DFT results

Formula	Symmetry	Case	experiment	Theory	Remark	Result
orthorhombic yttrium gallium sulfide (Y3GaS6)	Cmc2_1	Y antisite on the Ga site (Y_Ga), in the growth environment that most promotes this defect	-	r2SCAN with HSE06 band edges	-	E_form (E_F at midgap) 1.43 eV
tetragonal Sm4Si2O7Se3	I4_1/amd	-	-	r2SCAN	4f levels left out	distance to the convex hull 0.0 meV per atom; theoretical density 6.52 g/cm3
YTiNi2	P4/mmm	-	-	r2SCAN	-	plasma energy ħω_p 4.36 eV; √⟨v_F²⟩ 4.35 ×10⁵ m/s; product of electrical resistivity ρ and carrier mean free path λ 12.2 ×10⁻¹⁶ Ω m²; lowest plasma frequency ω_p 2.85 eV; largest principal plasma frequency 4.95 eV; resistivity × MFP along the best axis 9.55 ×10⁻¹⁶ Ω m²
tetragonal lanthanum copper germanide (LaCu2Ge2)	I4/mmm	-	-	r2SCAN	-	plasma energy ħω_p 4.99 eV; √⟨v_F²⟩ 7.72 ×10⁵ m/s; product of electrical resistivity ρ and carrier mean free path λ 15.6 ×10⁻¹⁶ Ω m²; lowest plasma frequency ω_p 4.90 eV; largest principal plasma frequency 5.17 eV; resistivity × MFP along the best axis 13.4 ×10⁻¹⁶ Ω m²
UNi4Al	F-43m	-	-	r2SCAN	-	shortest Ni–Ni bond length 2.39 angstrom; nearest-neighbour bond length d(Ni–Al) 2.84 angstrom; nearest-neighbour bond length d(U–Ni) 2.84 angstrom
monoclinic potassium yttrium chromium selenide (K3Y2CrSe6)	C2/m	-	-	r2SCAN+rVV10	-	Curie temperature T_C 7.3 K; mean-field ordering temperature 15 K; Curie–Weiss θ 15 K; width of the magnon spectrum 3.9 meV
rhombohedral lithium strontium arsenide (Li4SrAs2)	R-3m	(11-20) surface plane, 8.7 Å thin film	-	LDA	-	surface electron affinity (EA) 2.83 eV
rhombohedral Yb-Zn compound Yb2Zn17	R-3m	-	-	r2SCAN	-	position of the reflectivity dip 600 nm; reflectivity at the dip wavelength 60 %
SbSeI	Pnma	-	volume = 31.15 Å³/atom (diffraction)	r2SCANh	-	average volume per atom 33.8 Å³/atom
orthorhombic Mn-Ir-Ga compound MnIr4Ga3	Pmmm	Mössbauer signal from 193Ir nuclei	-	r2SCAN	-	mean IS (vs. metallic Ir) -1.01 mm/s
rhombohedral In4P2AsSb	R3m	-	-	PET-OMat-S (machine-learned potential)	-	C44 21.99 GPa; VRH Poisson's ratio 0.284; Vickers hardness predicted by an empirical model 3.588 GPa; isotropic aggregate V_P 3.958 km/s; S-wave velocity of the polycrystalline material 2.174 km/s; Debye temperature from elastic wave velocities 233.1 K
trigonal lithium lanthanum arsenide (Li3LaAs2)	P-3m1	-	-	HSE06	-	calculated smallest direct band-gap energy E_g,dir 1.38 eV; calculated band gap with SOC 0.81 eV
orthorhombic Cs2PdBr3Cl	Amm2	-	-	r2SCAN	-	E_form -1.54 eV per atom
orthorhombic In-Ga-Sn compound In3Ga2Sn3	Immm	-	-	r2SCAN	-	zz component of the Ga electric-field-gradient tensor in its principal axis system -1.44 ×10²¹ V/m²; Ga quadrupolar asymmetry parameter η_Q 0.74; magnitude of e²qQ/h at the Ga site 5.96 MHz; highest Ga NQR frequency 3.24 MHz
YAgSe2	P212121	holes	-	r2SCAN + SOC	-	Seebeck coefficient S at T = 300 K and doping concentration 1e+18 cm⁻³ 428 μV/K; Seebeck coefficient S at T = 300 K and doping concentration 1e+19 cm⁻³ 236 μV/K; Seebeck coefficient S at T = 300 K and doping concentration 1e+20 cm⁻³ 81 μV/K; Seebeck coefficient S at T = 300 K and doping concentration 1e+21 cm⁻³ 32 μV/K
tungstenite (WS2)	P6_3/mmc	Cl–vacancy complex (Cl_S–V_W)	-	HSE06	-	association energy (energy cost of separating the pair) for Fermi energy at the valence band edge 1.61 eV; association energy (energy cost of separating the pair) for Fermi energy at mid-gap 2.30 eV; association energy (energy cost of separating the pair) for neutral pair from neutral constituents 2.73 eV
AlGa3Se4F4	P3m1	on the lattice of AlGa3S4F4	-	HSE06+D3(BJ)	without LO-TO splitting	ω_max(Γ) 836 1/cm
Mg6ZnO7	I4/mmm	+2.4% biaxial strain in the (110) plane	-	HSEsol	-	calculated bandgap energy 4.36 eV
monoclinic potassium lithium lanthanum bromide (K2LiLaBr6)	P2_1/c	-	-	r2SCAN+rVV10	-	mean Bader effective charge Q_B of K 0.85 e; mean Bader effective charge Q_B of Li 0.92 e; mean Bader effective charge Q_B of La 2.00 e; mean Bader effective charge Q_B of Br -0.77 e
monoclinic calcium molybdenum oxide (Ca2MoO5)	C2	600 K	-	r2SCAN	-	κ_ph ∥ a 3.0 W/mK; LTC along the b-axis 2.2 W/mK; lattice part of the thermal conductivity along c 3.3 W/mK
Sb2Se3	P21/c	-	Sb2Se3 (Pnma): volume = 27.09 Å³/atom (diffraction)	r2SCAN+rVV10	-	average volume per atom 28.6 Å³/atom
monoclinic manganese gallium protactinium oxide (MnGaPaO5)	C2/c	-	-	r2SCAN+U	-	magnetic moment per atom 0.00 μ_B/atom
NaIrCl4	C2/m	-	-	r2SCAN+rVV10	-	electron effective mass m* (in-plane) 1.2 m₀; electron density-of-states effective mass 5.7 m₀; electron effective density of states (Nc) at 300 K 3.4e+20 cm⁻³; energy difference between the first and second conduction bands 0.63 eV; valence-band hole effective mass 2.9 m₀; in-plane hole effective mass m*_h,∥ 2.1 m₀
trigonal Zr6ON	P-31c	-	-	r2SCAN	-	ε_1 at 633 nm 2.9; imaginary permittivity ε″ at 633 nm 21